Crystal	Space group	Case	Method	Remark	Result	experiment
Y4PAsBiSb	P2/m	-	SOGGA	-	density of states within about 0.2 eV of the Fermi level 0.188 states/eV per atom	-
ordered Ti0.5Hf0.5Zn2	F-43m	using the TiNbZn4 cell parameters	LDA	-	density of states within about 0.2 eV of the Fermi level 0.937 states/eV per atom; spin polarisation near the Fermi level -29.13 %	-
MnCuAs	P4/nmm	biaxially strained by -3% in the (001) plane	r2SCAN	not the ground state; doubtful: it relaxed to a cell whose proportions differ from the given one's by over 8%	density of states within about 0.2 eV of the Fermi level 0.447 states/eV per atom; spin polarisation near the Fermi level -29.88 %; largest spin moment on one atom 4.097 μB; energy relative to the unstrained cell 9.553 meV/atom; mean in-plane stress, positive in tension -3.102 GPa	MnCuAs (tetragonal Cu2Sb type, P4/nmm): ordered moment = 3.6 μB (film, for Mn, 300 K, neutron diffraction)
InGa2N2As	P3m1	+3.6% biaxial strain in the (10-10) plane, other dimensions held	LDA	-	density of states within about 0.2 eV of the Fermi level 0.115 states/eV per atom	-